| compound | space group | system | method | remark | result | experiment |
|---|---|---|---|---|---|---|
| mercury titanate | R-3, No. 148 | - | HSE06 | - | calculated E_gap 3.01 eV | - |
| Mg4CdS5 | R3m, No. 160 | - | r2SCAN | - | B_0 60 GPa | - |
| LiDyO2 | Pnma, No. 62 | - | r2SCAN | - | atomic volume 12.3 Å³/atom | LiDyO2 (P21/c): volume = 13.18 Å³/atom (diffraction) |
| PbGeTe2 | R-3m, No. 166 | - | r2SCAN+rVV10 | - | first-neighbor distance r(Ge–Te) 3.01 Å; first-neighbor distance r(Pb–Te) 3.22 Å | - |
| CsRb3Au4 | R-3m, No. 166 | - | r2SCAN | - | atomic volume 35.6 Å³/atom | - |
| ScHf3Cu2 | P4mm | - | r2SCAN | - | volume-normalised absorption cross-section of a small spherical particle in water over 400–700 nm 14 μm²/μm³; volume-normalised absorption cross-section of a small spherical particle in water over 700–1350 nm 5.1 μm²/μm³ | - |
| K2PbP4O12 | I-4 | at 300 K | r2SCAN | - | upper cut-off frequency enclosing 50% of the integrated spectral thermal conductivity κ(ω) for 100 nm grains 41 cm^-1; upper cut-off frequency enclosing 90% of the integrated spectral thermal conductivity κ(ω) for 100 nm grains 503 cm^-1 | - |
| Ti3MoSi4 | Pmmm, No. 47 | neutral vacancy on the molybdenum sublattice (V_Mo), 32-atom simulation cell | HSE06 | - | electronic DOS in a window of about ±0.4 eV centered on the Fermi energy 0.461 states/eV per atom | - |
| PdFeOTe | P4/nmm | -1.5% uniaxial strain along [110], other dimensions held | r2SCAN | doubtful: it relaxed to a cell whose proportions differ from the given one's by over 8% | net magnetization 1.08 μB/atom | - |
| PbTiAlSnO6 | Pm, No. 6 | - | r2SCAN | - | atomic volume 12.5 Å³/atom | - |
| Au6Pd2Sn3Sb | Pmm2 | on the lattice of Ni6Pd2Sn3Sb | r2SCAN | - | electronic DOS in a window of about ±0.4 eV centered on the Fermi energy 0.336 states/eV per atom | - |
| Ca10Al6Ge9 | R-3m, No. 166 | - | r2SCAN | - | shear modulus of elasticity 39.9 GPa; elastic modulus 95.5 GPa; Poisson ratio 0.20; density 3.46 g cm⁻³; bulk modulus of elasticity 52.6 GPa; universal anisotropic index 0.02 | - |
| La3NbO7 | Cmcm, No. 63 | - | r2SCAN | has imaginary modes; without LO-TO splitting | highest optical phonon frequency at Γ 809 cm^-1 | - |
| Zn2SeS | P-4m2, No. 115 | m/n superlattice, m = 3, n = 3 | Stillinger-Weber (force field) | - | atomic volume 21.3 Å³/atom | - |
| Ca5NbN5 | Pbcm | - | r2SCAN shifted to the HSE06 gap | - | refractive index n_a at 589 nm 2.48; refractive index along the b axis at 589 nm 2.53; refractive index at 589 nm for light polarized along c 2.49 | - |
| Y12Al7P | I4/mcm, No. 140 | - | r2SCAN | - | density of states at the Fermi energy 0.47 per eV per atom | - |
| YGa2Sb | P4/mmm | Sn substituting for Sb, 1 in 8 | PBEsol | - | substitution energy E_sub 0.02 eV | - |
| Ba4CaMn2MoO12 | R3m, No. 160 | - | r2SCAN+U | - | spacing between the uppermost valence band and the next one of like spin 0.01 eV | - |
| GaTiSbO6 | P42nm, No. 102 | free holes | r2SCAN + SOC | - | 300 K Seebeck coefficient when doped to 1e+18 carriers per cubic centimeter 550 uV/K; 300 K Seebeck coefficient when doped to 1e+19 carriers per cubic centimeter 354 uV/K; 300 K Seebeck coefficient when doped to 1e+20 carriers per cubic centimeter 169 uV/K; 300 K Seebeck coefficient when doped to 1e+21 carriers per cubic centimeter 44 uV/K | - |
| AgGaSiS4 | I-4, No. 82 | - | r2SCAN | - | powder d_eff 16.5 pm/V; largest nonlinear optical coefficient d with fundamental and second harmonic polarised in the same direction 22.5 pm/V; nonlinear optical Miller delta δ_M 0.186 pm/V | - |
| SrAu2SnSe4 | I222, No. 23 | electron transport | HSE06 + SOC | - | maximum power factor per unit relaxation time (PF/τ) for Seebeck magnitudes ≥ 100 μV/K at room temperature 3.6 ×10¹⁰ W/(m K² s) | - |
| ScNiRhGe3 | I4/mmm | - | r2SCAN | - | product of resistivity and electron mean free path along the least favourable axis 24.6 ×10⁻¹⁶ Ω m² | - |
| β-cobalt(II) sulfate | - | - | r2SCAN+U | - | per-atom electron population of the occupied Co(3d) states 7.2; DOS-weighted average of E − E_VBM over occupied Co 3d states -2.26 eV; per-atom electron population of the occupied S(3p) states 1.2; DOS-weighted average of E − E_VBM over occupied S 3p states -6.76 eV; per-atom electron population of the occupied O(2p) states 4.9; DOS-weighted average of E − E_VBM over occupied O 2p states -3.55 eV | - |
| Tl2MgNiAl10F36 | P-1 | - | HSE06 | - | calculated E_gap 6.78 eV | - |
| Ba2Ni2Ge | R-3m, No. 166 | - | r2SCAN+rVV10 | - | net magnetization 0.20 μB/atom | - |
| C8H8Ag2N4O5S | P-1, No. 2 | - | r2SCAN+rVV10 | - | heat of formation -0.28 eV atom⁻¹ | - |
| Cs2Pa3O8 | C2/m | - | r2SCAN | - | density of states at the Fermi energy including spin-orbit interaction 0.55 per eV per atom | - |
| Ba4ZrTi3O12 | R-3m | - | r2SCAN | - | shear modulus of elasticity 60.6 GPa; elastic modulus 159 GPa; Poisson ratio 0.31; density 5.74 g cm⁻³; bulk modulus of elasticity 137 GPa; universal anisotropic index 0.82 | - |
| MgFe2SnO6 | R3 | at 300 K | r2SCAN+U | - | frequency at 50% cumulative lattice thermal conductivity 74 cm^-1; frequency at 90% cumulative lattice thermal conductivity 170 cm^-1 | - |
| BaInBi | P3m1, No. 156 | - | r2SCAN shifted to the HSE06 gap + SOC | - | calculated onset energy in excess of the band gap E_g 0.03 eV; direct optical absorption onset E_onset at 10 μm⁻¹ 0.81 eV; linear absorption coefficient (direct transitions, 589 nm) 48 per μm; ideal solar conversion efficiency of a 0.5 micron thick PV cell without phonon-assisted absorption 6.9 % | - |
| La5Sb3 | P63/mcm, No. 193 | - | LDA | doubtful: it includes the strain energy of another functional's geometry | heat of formation -1.04 eV atom⁻¹ | formation enthalpy = -853.7 kJ/mol (300 K, direct-reaction isoperibol calorimetry) |
| Nb2NiGe2 | C2/m, No. 12 | - | r2SCAN | - | density of states at the Fermi energy 0.21 per eV per atom | - |